Simulation summary

Within DFT-r2SCAN, V₂W in P3̄m1 is found to have a V-projected spin moment magnitude from a calculation with spin-orbit coupling of 0.11 μB and a total spin magnetic moment with spin-orbit coupling of 0.23 μB per formula unit.
Ta₂MoO₈ in Cmm2 (pressure: 10 GPa) was studied in DFT-r2SCAN, where its cell length a equals 3.735 Å, its b equals 20.37 Å, its c equals 3.838 Å, its calculated density equals 6.662 g/cm³, its mean nearest-neighbor separation equals 1.864 Å and its min. Mo–1NN distance equals 1.713 Å.
DyBe13 in Fm-3c was studied in DFT-r2SCAN, where its elastic shear modulus equals 133 GPa, its elastic modulus equals 287 GPa, its ν equals 0.08, its calculated density equals 3.52 g/cm³, its incompressibility K equals 115 GPa and its universal anisotropy index A^U equals 0.03. Experiment gives it a density of 3.459 g/cm³ (X-ray density).
La₂RhIrSn₄ in Amm2 was studied in DFT-r2SCAN, where its number of electrons in occupied 5d states per La atom equals 2.1, its mean energy of the filled lanthanum 5d states measured from the Fermi level equals -2.20 eV, its number of electrons in occupied 4f states per La atom equals 0.2, its mean energy of the filled lanthanum 4f states measured from the Fermi level equals -1.54 eV, its number of electrons in occupied 4d states per Rh atom equals 8.5 and its mean energy of the filled rhodium 4d states measured from the Fermi level equals -2.44 eV.
Within DFT-r2SCAN, SrSn(PO₄)₂ in C2/c is found to have an rms displacement of Sr along the a axis at 298 K of 0.088 Å, an rms displacement u_rms of Sr along [010] at T = 298 K of 0.101 Å, a r.m.s. amplitude of thermal vibration of Sr along the c-axis at T = 298 K of 0.100 Å, an rms displacement of Sn along the a axis at 298 K of 0.066 Å, an rms displacement u_rms of Sn along [010] at T = 298 K of 0.065 Å and a r.m.s. amplitude of thermal vibration of Sn along the c-axis at T = 298 K of 0.069 Å.
Within DFT-PBEsol, LiC₂N₂Br in C2/m is found to have a S-wave velocity of the polycrystalline material of 2.267 km/s and a Debye temperature from elastic wave velocities of 296.6 K.
Within DFT-r2SCAN, EuGa in C2/m is found to have a d ln M/d ln V of 0.06 and an incompressibility K of 36.3 GPa.
Within DFT-r2SCAN, Zr₃Pt₁₂Ga in P4/mmm is found to have a volume-specific absorption cross-section σ_abs/V of a small sphere in H₂O (400–700 nm) of 7.9 μm²/μm³ and a volume-specific absorption cross-section σ_abs/V of a small sphere in H₂O (700–1350 nm) of 2.0 μm²/μm³.
Li at the Be position in BeCdSn₂As₄ in I4̄ (growth conditions most conducive to defect formation) was studied in r2SCAN+rVV10 with HSE06 band edges, where its E_form (EF at midgap) equals 0.32 eV.
A vacancy on the Be sublattice in BeZnSi₂P₄ in I4̄ was studied in r2SCAN with HSE06 band edges (remark: further charges may be stable), where its E(2+/-) - E_VBM equals 0.49 eV, its E_CBM - E(2+/-) equals 1.48 eV, its E(-/2-) - E_VBM equals 0.69 eV and its E_CBM - E(-/2-) equals 1.28 eV.
Hf₂FeP in P2₁/m was studied in DFT-r2SCAN, where its maximum integrated spin magnetization within an atomic sphere equals 1.88 μB.
Within r2SCAN+rVV10, Y₂IrTe in R3m is found to have a real part of the relative permittivity at 633 nm of 6.8 and an absorptive part ε2 of the complex permittivity for 633 nm light of 10.
Within DFT-r2SCAN, Zr₂CrAl₃ in P6₃/mmc is found to have a spectral width of the indefinite-permittivity range of 0.00 eV and a mean imaginary part of the interband dielectric function from 800 to 2500 nm of 29.
RbLuZnO₃ in Cmcm was studied in DFT-r2SCAN, where its energy above the hull (EAH) equals 63 meV per atom, its cohesive energy of the solid equals 4.96 eV per atom and its calculated density equals 6.28 g/cm³.
CrAgAl₂ in P4/mmm was studied in DFT-r2SCAN, where its colour parameter L* equals 77, its a* value equals -2, its CIE b* equals 1 and its CIELAB chroma C* equals 3.
The complex formed by a B antisite on the N site and Mg at the B position in h-boron nitride was studied in DFT-HSE06 (remark: B_N–Mg_B(+3) may not be converged; B_N(+1) may not be converged), where its binding energy of the complex (B_N• + Mg_B• + h⁺ -> (B_N-Mg_B)•••, isolated defects minus complex) equals 7.87 eV.
Within DFT-HSE06, Cs₄LiInSn₃ in P1 is found to have a theoretical energy band gap of 0.73 eV.
Within DFT-r2SCAN, BaZn₃Sn₄O₁₂ in Im3̄ is found to have an average Ba vibrational frequency ωav of 142 1/cm, an average Zn vibrational frequency ωav of 160 1/cm, an average Sn vibrational frequency ωav of 212 1/cm and an average O vibrational frequency ωav of 428 1/cm.
Within DFT (LDA), half-Heusler HoNiSb is found to have a cell volume per atom of 19.6 Å^3/atom. Measurements on it find a volume of 20.74 Å³/atom (diffraction).
HfRhAl in Pnma was studied in DFT-r2SCAN, where its real part of the relative permittivity at 633 nm equals 0.77 and its absorptive part ε2 of the complex permittivity for 633 nm light equals 21.
Within r2SCAN+U, CaTaWO₆ in P4₂nm (at a temperature of 300 K) is found to have a frequency at 50% cumulative lattice thermal conductivity for 100 nm grains of 79 1/cm and a frequency at 90% cumulative lattice thermal conductivity for 100 nm grains of 232 1/cm.
Sr3Ga2P4 in C2/c was studied in the study of doping limits (r2SCAN, against HSE06's band edges), where its n-type doping limit below the conduction band minimum equals 0.06 eV, its p-type doping limit above the VBM equals -0.24 eV and its lower of the n-type and p-type doping limits equals -0.24 eV.
Within HSE06, with r2SCAN's spin-orbit correction, Cu2CdO4 in I41/a is found to have a theoretical band gap energy Eg of the photodiode material of 1.73 eV.
the V₂AlC/CdS (0001) contact was studied in DFT-r2SCAN, where its interfacial energy γ equals 0.10 J/m².
Within r2SCAN+rVV10, C₈H₁₄O₆ in P2₁ is found to have a mean net atomic charge of C from Bader analysis of 0.57 e, a mean net atomic charge of H from Bader analysis of 0.17 e and a mean net atomic charge of O from Bader analysis of -1.16 e.
Within DFT-r2SCAN, C5A3 (pentacalcium trialuminate) is found to have a mean Ca on-site force constant of 140 N/m, a mean Al on-site force constant of 460 N/m and a mean O on-site force constant of 253 N/m.
Within DFT-PBEsol, Ti3MoCuNi in I4/mmm (-1% biaxial strain in the (110) plane) is found to have a frequency of the lowest Γ-point optical mode (negative values denote imaginary frequencies) of -43.60 1/cm.
HfNi₄As₂ in P4₂/mnm was studied in DFT-r2SCAN, where its temperature coefficient of resistivity at room temperature equals 0.36 % per K, its resistivity ρ at T = 77 K equals 8.0 μΩ cm, its ρ_wire (8 nm, 300 K, best of three axes) equals 44 μΩ cm, its current-weighted average electron MFP ⟨ℓ⟩ at room temperature equals 2.9 nm, its Drude scattering time τ at room temperature equals 8.8 fs and its electronic thermal conductivity κe at room temperature estimated using the Wiedemann-Franz law equals 15 W/m·K.
Within DFT-r2SCAN, Fe₃Co₅ in Cmmm is found to have a formation energy per atom of -0.15 eV per atom.
Within HSE06, on r2SCAN+rVV10's cells, Cs₂ErInBr₆ in I4/m (remark: 4f levels left out) is found to have a pressure coefficient of the HSE06 band gap of -250.0 meV per GPa and a band-gap deformation potential ∂Eg/∂ln V calculated with HSE06 of 4.66 eV.
Within HSEsol, KBiSeTe in R3m is found to have a theoretical minimum direct energy gap of 1.953 eV.
Within r2SCAN+rVV10, Hg₃Cd₃P₂Cl₆ in P3̄m1 is found to have an energy above the hull (EAH) of 20 meV per atom, a cohesive energy of the solid of 2.41 eV per atom, a calculated density of 5.54 g/cm³ and an energy of formation including the spin-orbit interaction of -0.904 eV per atom.